crystal & symmetry & system & method & theoretical minimum direct band gap [eV] & lab value \\
\hline
BN & Fmm2 & under biaxial strain of +3% in the (010) plane, other dimensions fixed & LDA & 4.202 & BN (hexagonal layered, P63/mmc): smallest direct gap 6.36 eV (film, 300 K, photocurrent excitation spectroscopy) \\
Ca2ZnN2 & I4/mmm & - & PBEsol & 1.050 & smallest direct gap 1.9 eV (crystalline Ca2ZnN2, powder) \\
cubic F$_6$GeRb$_2$ & - & - & GW (G0W0@PBE) & 10.67 & - \\
CSi & P3m1 & at 5 GPa & HSE06 & 3.929 & CSi (3C, F-43m) at ambient pressure: smallest direct gap 6.0 eV (298 K) \\
BeSe$_2$Zn & R3m & (0001) plane strained biaxially by +1.5% & WC & 2.171 & - \\
CaCd2P2 & P-3m1 & +2.4% biaxial strain in the (0001) plane & PBE0@PBE & 1.922 & unstrained CaCd2P2 (P-3m1): band gap 1.58 eV (powder, photoluminescence) \\
AgAlS$_2$ & P3m1 & uniaxial strain ε = -0.75% along [0001] & HSE06@PBE & 3.094 & unstrained AgAlS2 (I-42d): band gap 3.13 eV (single crystal, room-temperature gap) \\
wurtzite ZnS & P63mc & +1.5% biaxial strain in the (0001) plane, other dimensions held & PBE0@PBE & 4.104 & unstrained ZnS (2H, P63mc): band gap 3.91 eV (2 K, gap at Gamma) \\
GaInSeTe & - & 2D form, parallel bilayer, Se-on-Ga stacking & HSE06@PBE & 1.718 & - \\
α-CsCl & Pm-3m & at 6 GPa & GW (G0W0@PBE) & 7.265 & CsCl (Pm-3m) at ambient pressure: band gap 8.2 eV \\
AlGaO$_3$ & R3m & (0001) plane strained biaxially by +0.5% & GW (G0W0@PBE) & 3.851 & AlGaO3 (alloy, R-3c): band gap 6.45 eV (film, XPS energy-loss onset) \\
xenotime O$_4$PY & - & - & PBEsol & 6.045 & optical gap 8.55 eV (powder, 7 K, exciton peak in VUV luminescence excitation spectrum) \\
GePtZr & F$\bar{4}$3m & (111) plane strained biaxially by +1% & PBEsol & 1.794 & - \\
hexagonal La$_2$O$_3$ & P$\bar{3}$m1 & - & vdW-DF-cx & 3.925 & La2O3 (C-form, Ia-3): optical gap 5.6 eV (film, onset of strong absorption, UV absorption edge) \\
BaS$_3$ & P$\bar{4}$2$_1$m & (110) plane strained biaxially by -3% & HSE06@PBE & 2.235 & BaS3 (P-421m): optical gap 2.6 eV (give or take 0.1, at room temperature, from a Tauc plot of transmittance, on a polycrystalline film) \\
O$_2$PbSn & P4mm & (001) plane strained biaxially by +1.2% & HSE06@PBE & 2.470 & - \\